With r2SCAN, we obtain for Au7 Sn9 Sr4 in No. 115 a formation energy of -0.54 eV per atom.
Calculations on Sn3S4Se2 in Cm with r2SCAN+rVV10+SOC yield a formation energy of -0.53 eV per atom.
Calculations on Al1 In1 La3 in No. 63 with r2SCAN yield a formation energy of -0.39 eV per atom.
With r2SCAN, we obtain for Sr2Mg3Al in R-3m a formation energy of -0.13 eV per atom.
Calculations on Ag4 Ca1 Zn2 in No. 139 with r2SCAN yield a formation energy of -0.17 eV per atom.
Calculations on Li2 Mn1 Sc1 Se4 in No. 10 with PBEsol yield a formation energy of -1.15 eV per atom.
With r2SCAN, we obtain for Co1 Cu1 Pt2 in No. 47 a formation energy of -0.17 eV per atom.
In the lab, H1 Na1 Se1 (phase not stated) shows a formation enthalpy of -27.8 kcal/mol, or -0.402 eV/atom (298 K). With optB88-vdW, we obtain for H1 Na1 Se1 in No. 40 a formation energy of -0.70 eV per atom.
Calculations on NaPbYF6 in P42nm with r2SCAN yield a formation energy of -3.43 eV per atom.
When Cu1 In1 Se2 (I-42d) is measured, the formation enthalpy is -200 kJ/mol, or -0.52 eV/atom. With r2SCAN, we obtain for Cu1 In1 Se2 in No. 33 (spin polarisation off) a formation energy of -0.55 eV per atom.
With r2SCAN+rVV10, we obtain for As5 Ba8 Se1 in No. 82 a formation energy of -1.51 eV per atom.
Calculations on La8Rh2IrPt in P2/m with r2SCAN yield a formation energy of -0.67 eV per atom.
Calculations on La3BC2N in Cmcm with PBEsol yield a formation energy of -0.61 eV per atom.
Calculations on Nb3Ga2 in P4/mbm with r2SCAN+rVV10 yield a formation energy of -0.46 eV per atom.
With r2SCAN, we obtain for Cu1 Ga4 Pt2 Sr1 in No. 166 a formation energy of -0.57 eV per atom.
Calculations on ThCoAs in P-3m1 with r2SCAN yield a formation energy of -0.91 eV per atom.
Experiment gives ZrO2 (P21/c) a formation enthalpy of -1101 kJ/mol (at 298.15 K). With PBEsol, we obtain for anatase-type ZrO2 a formation energy of -3.52 eV per atom.
Calculations on BaGdO3 in R-3c with r2SCAN yield a formation energy of -2.94 eV per atom.
Experimentally, RbCl (Fm-3m) has a formation enthalpy of -435.4 kJ/mol (B1, 298.15 K). Calculations on rock-salt RbCl in Fm-3m with r2SCAN yield a formation energy of -2.21 eV per atom.
With r2SCAN, we obtain for Al1 Ir5 Ta4 in No. 47 a formation energy of -0.68 eV per atom.
With SevenNet-l3i5 (machine-learned potential), we obtain for CsCaAs in P4/nmm a formation energy of -0.87 eV per atom.
Calculations on Cl6 Ge1 K2 Pb1 in No. 146 with r2SCAN+rVV10 yield a formation energy of -1.62 eV per atom.
Calculations on Au1 Bi1 Na2 in No. 63 with r2SCAN+rVV10 yield a formation energy of -0.41 eV per atom.
Calculations on TiMo5 in Cmmm with r2SCAN yield a formation energy of -0.09 eV per atom.